r2SCAN+rVV10 gives monoclinic K₃GeSe₃ (C2/m) an atomic volume of 31 Å³/atom.
r2SCAN gives TlInSeCl6 (I-4) (-0.8% uniaxial strain along [001]) an atomic volume of 27 Å³/atom.
r2SCAN predicts that orthorhombic NiSrO₂ (Cmcm) has an atomic volume of 14 Å³/atom. Measurements on NiSrO2 (Cmcm) find a volume of 14.34 Å³/atom (diffraction).
r2SCAN+rVV10 gives rock salt MgS (Fm-3m) an atomic volume of 17 Å³/atom. Measurements on it find a volume of 17.61 Å³/atom (diffraction).